kyawthuite (BiO4Sb), temp. 600 K / r2SCAN / phonon thermal conductivity (κph): 3.8 W/(m·K) / lattice contribution to thermal conductivity in the isotopically pure limit: 3.8 W/(m·K) / κph with boundary scattering for 100 nm grains: 3.0 W/(m·K) / lattice thermal diffusivity: 1.3 mm²/s / volumetric heat capacity at constant volume: 2.92 MJ/(m³ K) / heat-capacity-weighted phonon–phonon linewidth in per cent of frequency: 3.3
C15H18ClNO4S (P21) / r²SCAN+rVV10 shifted to the HSE06 gap / n(589 nm) at 15° from c: 1.62 / RI at 589 nm (vibration direction 11° from a): 1.70 / RI at 589 nm (along b): 1.78
monoclinic Cl6FeNi (C2/m) / r²SCAN+U+rVV10 / E above hull: 137 meV per atom / theoretical density: 3.01 g/cm³
hexagonal AgAuBi2Sr2 (P-6m2) / r²SCAN+rVV10 / elastic shear modulus: 26.0 GPa / elastic modulus: 65.5 GPa / lateral contraction ratio ν: 0.26 / theoretical density: 8.45 g/cm³ / bulk modulus −V(∂P/∂V): 41.1 GPa / universal elastic anisotropy index: 0.48
rock-salt CdS (Fm-3m), fluorine on the sulfur site / DD-RSH-CAM / ε(1+/0) − Ev: 1.57 eV / Ec − ε(1+/0): 0.00 eV; vs observed: CdS (P63mc): defect level below the conduction band = 35.1 meV (for F, donor), defect level below the conduction band = 35 meV (for F, donor, S site)
rhombohedral CrP2Se6 (R3), temp. 600 K / r²SCAN+rVV10 / median group velocity of heat-carrying phonons along the direction of highest thermal conductivity: 1.6 km/s / median relaxation time τ of the heat carriers in the direction of maximum thermal conductivity: 8.3 ps
monoclinic Au4Ba (C2/m) / r2SCAN / D(EF) with spin-orbit interaction: 0.26 per eV per atom
wurtz-kesterite Cu2S4SiZn, (001) biaxial strain, ε = -4.5% / HSE06 / a-axis length: 5.865 Å / lattice parameter b: 6.119 Å / cell parameter along the c axis: 9.759 Å / theoretical density: 4.131 g/cm³ / average distance from each atom to its closest neighbor: 2.177 Å / minimum distance from S to its nearest neighbors: 2.110 Å; vs observed: Cu2S4SiZn (Pc): a = 6.134 Å (synchrotron powder X-ray diffraction, on the paper's own axes); unstrained Cu2S4SiZn (α, orthorhombic): density = 3.964 g/cm³ (X-ray density)
α-GeTe (R3m), uniaxial strain ε = +1% along [1-100] / PBEsol / min. optical phonon freq. at Γ (imag. as negative): 62.09 cm-1
hexagonal Au2In (P6_3/mmc) / WC (remark: doubtful: it includes the strain energy of another functional's geometry) / formation energy: -0.10 eV per atom
monoclinic GaInTe3 (Cc), hole-type charge carriers / HSE06 + spin-orbit coupling / Seebeck coefficient at 600 K and a carrier concentration of 1e+18 cm⁻³: 499 μV K⁻¹ / Seebeck coefficient at 600 K and a carrier concentration of 1e+19 cm⁻³: 307 μV K⁻¹ / Seebeck coefficient at 600 K and a carrier concentration of 1e+20 cm⁻³: 153 μV K⁻¹ / Seebeck coefficient at 600 K and a carrier concentration of 1e+21 cm⁻³: 60 μV K⁻¹
monoclinic CeCs2P2S7 (C2) / r²SCAN+rVV10 / P–S nearest-neighbor distance: 2.01 Å / Ce–S nearest-neighbor distance: 2.90 Å / Cs–S nearest-neighbor distance: 3.40 Å
cubic Br6Rb2Tc (Fm-3m) / r²SCAN+rVV10 / bulk modulus B: 18 GPa
C11H9CuIN3O (P-1) / r²SCAN+rVV10 / electron density-of-states effective mass: 3.9 mₑ / conduction band effective density of states Nc at 300 K: 1.9e+20 per cm³ / energy separation to the next conduction band: 0.04 eV / valence band DOS mass: 21 mₑ / effective density of states at the valence band edge at 300 K: 2.4e+21 per cm³ / energy separation between the two highest valence bands: 0.24 eV
wurtzite GaSb (P6_3mc), tellurium on the antimony site, at the chemical potential limit most favorable to the defect / r²SCAN+rVV10 with HSE06 band edges / formation energy ΔEf with the Fermi level at the center of the bandgap: 0.63 eV
tetragonal Al4Au3GaY2 (P-4m2) / r2SCAN (remark: metallic, and in good metals electrons carry most of the heat) / electronic thermal conductivity from the Wiedemann–Franz law at 300 K: 41 W/(m·K) / bulk/shear modulus ratio: 2.76 / compressional wave velocity: 4.41 km/s / transverse speed of sound: 2.18 km/s / average sound velocity: 2.45 km/s / Debye temperature: 272 K / amorphous limit of the lattice thermal conductivity: 0.68 W/(m·K)